[HSE06 hybrid DFT] tetragonal Ca3RbSr2 (space group No. 123): computed band gap = 0.00 eV
[DD-r2SCANH] CH4N2Se (space group Pmc21), at 1 GPa: computed band gap = 5.25 eV
[OFR2] tetragonal Al8CoNiPt2Ru4 (space group No. 139): computed band gap = 0.00 eV
[HSE06 hybrid DFT] orthorhombic Mo6Ta5Zr (space group No. 71), (001) surface plane, 13.6 Å film: computed band gap = 0.00 eV
[HSE06+D3] triclinic C10H4O2Se4 (space group No. 2), on the lattice of C10H4O2S4: computed band gap = 1.27 eV
[HSE06 hybrid DFT] monoclinic Ag2AsSbTe4 (space group No. 10): computed band gap = 0.00 eV
[HSE06 hybrid DFT] tetragonal Fe4Pd4Pt (space group No. 139): computed band gap = 0.00 eV
[r2SCAN meta-GGA] monoclinic KMo2O5 (space group No. 10): computed band gap = 0.00 eV
[r2SCAN meta-GGA] monoclinic Cr2PuS6Tl3 (space group No. 12): computed band gap = 0.00 eV
[r2SCAN+rVV10] tetragonal Cs3F2Pa2Se5 (space group No. 139): computed band gap = 0.00 eV
[DSH] tetragonal Li3O4P (space group No. 121): computed band gap = 10.70 eV; vs experiment: Li3O4P (γ, Pnma): band gap = 8.0 eV (single crystal)
[HSE06 hybrid DFT] cubic Br6Rb2S (space group No. 225): computed band gap = 2.00 eV
[HISS] orthorhombic MgO6Pd3 (space group No. 65): computed band gap = 1.86 eV
[HSE06 hybrid DFT] Sn5Pb4Si3 (space group P3m1), at 2 GPa: computed band gap = 0.00 eV
[HSE06 hybrid DFT] monoclinic Nb5Ti2 (space group No. 12): computed band gap = 0.00 eV
[HSE06 hybrid DFT] orthorhombic GaLaOS2 (space group No. 29): computed band gap = 3.59 eV; vs experiment: GaLaOS2 (Pbcm): band gap = 3.0 eV (diffuse reflectance)